* PtNiGeSi (Pmm2): r²SCAN a 3.377 Å, lattice parameter b 3.401 Å, unit-cell parameter c 4.841 Å, theoretical density 10.59 g/cc, mean distance to the closest neighbouring atom 2.348 Å, shortest center-to-vertex distance in the Pt coordination polyhedron 2.358 Å
* rhombohedral molybdenum diboride, Zn replacing Mo, sublattice concentration 1/8: r²SCAN a 3.009 Å, unit-cell parameter c 21.00 Å, mean distance between the dopant and its 10 nearest neighbours 2.399 Å, atomic volume change ΔΩ/Ω0 0.311 %
* Hf3CSb (Cmcm): r²SCAN a 3.524 Å, lattice parameter b 11.49 Å, unit-cell parameter c 8.881 Å, theoretical density 12.36 g/cc, mean distance to the closest neighbouring atom 2.418 Å, closest atom–atom distance 2.282 Å
* WAl5 (R32): r²SCAN a 4.893 Å, unit-cell parameter c 13.13 Å, theoretical density 5.835 g/cc, mean distance to the closest neighbouring atom 2.712 Å, shortest center-to-vertex distance in the W coordination polyhedron 2.716 Å, largest W–ligand distance in the first coordination shell 2.825 Å; vs experiment: WAl5 (δ, hexagonal, P63): density = 5.71 g/cm³ (X-ray)
* C6NH6Br3 (P2_1/m), biaxial ε∥ = -1%, (001) plane: r2SCAN+D3(BJ) a 8.208 Å, lattice parameter b 6.431 Å, unit-cell parameter c 8.542 Å, theoretical density 2.547 g/cc, mean distance to the closest neighbouring atom 1.299 Å, shortest center-to-vertex distance in the H coordination polyhedron 1.036 Å
* calcium aluminum silicon nitride (Cc): HSE06 a 9.848 Å, lattice parameter b 5.646 Å, unit-cell parameter c 5.033 Å, beta 90.11 degrees
* NbMo6 (R-3): r²SCAN a 11.86 Å, unit-cell parameter c 2.748 Å, theoretical density 9.959 g/cc, mean distance to the closest neighbouring atom 2.720 Å, average distance d_avg from Nb to the 8 nearest atoms 2.759 Å
* InAlAsSb (Pmn2_1): HSE06 a 4.338 Å, lattice parameter b 7.450 Å, unit-cell parameter c 7.118 Å, theoretical density 4.886 g/cc, mean distance to the closest neighbouring atom 2.555 Å, closest atom–atom distance 2.453 Å
* NaYbS2 (R-3m): HSE06 a 3.923 Å, unit-cell parameter c 19.834 Å; vs experiment: a = 3.91, c = 20 Å (diffraction)
* CsGeB3O7 (Pna2_1): r2SCAN+D3 a 9.538 Å, lattice parameter b 9.729 Å, unit-cell parameter c 6.998 Å; vs experiment: a = 9.542, b = 9.823, c = 7.009 Å (293 K, diffraction, on the paper's own axes)
* SrLaNO (R3m): r²SCAN a 3.722 Å, unit-cell parameter c 18.14 Å, theoretical density 5.870 g/cc, mean distance to the closest neighbouring atom 2.543 Å
* AuCuF6 (R-3): r²SCAN a 5.327 Å, unit-cell parameter c 13.70 Å, theoretical density 5.543 g/cc, mean distance to the closest neighbouring atom 1.950 Å
* ferrous bromide (P-3m1): r²SCAN a 3.760 Å, unit-cell parameter c 6.500 Å; vs experiment: a = 3.776 Å (CdI2-type)
* CsSrH2F (P4/mmm), 0.5 GPa: r²SCAN a 4.807 Å, unit-cell parameter c 4.753 Å, theoretical density 3.651 g/cc, mean distance to the closest neighbouring atom 2.588 Å, shortest center-to-vertex distance in the H coordination polyhedron 2.404 Å, largest H–ligand distance in the first coordination shell 2.404 Å
* Zr2Ga (I4/mcm): PBE a 6.724 Å, unit-cell parameter c 5.436 Å; vs experiment: a = 6.708, c = 5.437 Å (diffraction)
* ilmenite cadmium metastannate, N replacing O, sublattice concentration 1/24: r²SCAN a 5.483 Å, unit-cell parameter c 15.04 Å, mean distance between the dopant and its 3 nearest neighbours 2.158 Å, atomic volume change ΔΩ/Ω0 0.491 %
* Li2MoO4 (R-3): PBEsol a 14.331 Å, unit-cell parameter c 9.551 Å; vs experiment: a = 14.33, c = 9.584 Å
* GaAl3P3As (Pm): r²SCAN a 6.757 Å, lattice parameter b 3.903 Å, unit-cell parameter c 6.758 Å, theoretical density 3.147 g/cc, mean distance to the closest neighbouring atom 2.377 Å, interaxial angle β in the conventional cell 109.4 degrees
* Ti3Ni (Pm-3n): PBEsol a 4.872 Å, theoretical density 5.808 g/cc, mean distance to the closest neighbouring atom 2.508 Å
* WMo3 (P2/m), -0.75% [001] uniaxial strain: r²SCAN a 2.748 Å, lattice parameter b 4.469 Å, unit-cell parameter c 5.198 Å, theoretical density 12.46 g/cc, mean distance to the closest neighbouring atom 2.716 Å, shortest center-to-vertex distance in the Mo coordination polyhedron 2.713 Å
* VW2Si6 (Immm): PBEsol a 3.184 Å, lattice parameter b 7.809 Å, unit-cell parameter c 9.522 Å, theoretical density 8.236 g/cc, mean distance to the closest neighbouring atom 2.569 Å, closest atom–atom distance 2.548 Å
* ThSi2-type barium digermanide: LDA a 4.668 Å, unit-cell parameter c 14.444 Å; vs experiment: a = 4.755, c = 14.73 Å (alpha-ThSi2 type, high-pressure phase, X-ray diffraction)
* Y6Ge3Se2S (C2/m): r²SCAN a 7.115 Å, lattice parameter b 12.32 Å, unit-cell parameter c 7.147 Å, theoretical density 5.289 g/cc, mean distance to the closest neighbouring atom 2.879 Å, interaxial angle β in the conventional cell 109.4 degrees
* Ca2PtO4 (Cmmm): HSE06 a 6.812 Å, lattice parameter b 9.227 Å, unit-cell parameter c 3.218 Å, theoretical density 5.569 g/cc, mean distance to the closest neighbouring atom 2.135 Å, shortest center-to-vertex distance in the Pt coordination polyhedron 2.049 Å
* Cu4TiS4 (I-42m): r²SCAN a 5.414 Å, unit-cell parameter c 10.55 Å, theoretical density 4.622 g/cc, mean distance to the closest neighbouring atom 2.302 Å
* D023 zirconium trialuminide (I4/mmm): MS2 a 3.994 Å, unit-cell parameter c 17.232 Å; vs experiment: a = 4.01, c = 17.29 Å (ZrAl3 type (D0_23))
* TaPt2Ni (I4/mmm), +3% [001] uniaxial strain: r²SCAN a 3.820 Å, unit-cell parameter c 8.034 Å, theoretical density 17.84 g/cc, mean distance to the closest neighbouring atom 2.701 Å, shortest center-to-vertex distance in the Ni coordination polyhedron 2.701 Å, largest Ni–ligand distance in the first coordination shell 2.772 Å
* vacancy-ordered double perovskite cesium hexaiodotellurate: HSE06 a 12.004 Å; vs experiment: a = 11.691 Å (single crystal, 293 K, single-crystal X-ray diffraction)
* Fe2PtPd4Ni5 (Pm), biaxial ε∥ = +1.5%, (001) plane: PBEsol a 5.343 Å, lattice parameter b 3.666 Å, unit-cell parameter c 8.205 Å, theoretical density 11.18 g/cc, mean distance to the closest neighbouring atom 2.527 Å, shortest center-to-vertex distance in the Pd coordination polyhedron 2.554 Å
* Hf4Te3SeH4I4 (R3m): r2SCAN+rVV10 a 7.445 Å, unit-cell parameter c 22.25 Å, theoretical density 7.870 g/cc, mean distance to the closest neighbouring atom 2.512 Å
* Tl2Cu2SnS4 (Ibam): BEEF-vdW a 5.463 Å, lattice parameter b 11.640 Å, unit-cell parameter c 13.852 Å; vs experiment: a = 5.379, b = 11.268, c = 13.413 Å (175 K, diffraction, on the paper's own axes)
* ZrIr (Pm-3m): rev-vdW-DF2 a 3.288 Å; vs experiment: a = 3.318 Å (B2)